In the gas phase, praseodymium has an ionization energy of 5.47 eV as a free atom.

The measured ionization energy of dysprosium is 5.94 eV.

The ionization energy of cerium is 5.54 eV.

What is the ionization energy of tungsten? It is 7.86 eV.